PBEsol predicts that Cu3AsSe4 in P-43m has an E_f of -0.1 eV/atom. In the lab, Cu3AsSe4 (I-42m) shows a formation enthalpy of -146.3 kJ/mol (powder, 298 K, EMF).

BEEF-vdW gives ZnS in P3m1 (remark: doubtful: it includes the strain energy of another functional's geometry) an E_f of -0.9 eV/atom. In the lab, ZnS (sphalerite, F-43m) shows a formation enthalpy of -205.98 kJ/mol (298.15 K).

r2SCAN gives Ti3AuO in Cmcm an E_f of -1.4 eV/atom.

r²SCAN+rVV10 gives GaNb2Te4 in C2/m an E_f of -0.4 eV/atom.

PBEsol gives Ba4Au2AsP in P2/m an E_f of -0.8 eV/atom.

r2SCAN predicts that Ag7Au2In2 in C2/m has an E_f of 0.0 eV/atom.